* Sc4C3 (I-43d): QSGW with the vertex quasiparticle band gap from QSGW including vertex corrections 1.08 eV, E_g^dir (QSGW + vertex) 1.08 eV
* zinc blende Ge0.5Si0.5 (F-43m): QSGW with the vertex quasiparticle band gap from QSGW including vertex corrections 1.27 eV, E_g^dir (QSGW + vertex) 2.53 eV [experiment: Ge0.5Si0.5 (alloy, amorphous): optical gap 1.43 eV (film, hydrogenated a-Si,Ge:H, about 50 at.% Ge, magnetron sputtered, Tauc plot)]
* FeSi-type RuSi: QSGW with the vertex quasiparticle band gap from QSGW including vertex corrections 0.36 eV, E_g^dir (QSGW + vertex) 0.47 eV [experiment: band gap 0.26 eV (electrical transport), band gap 0.31 eV (activated resistivity)]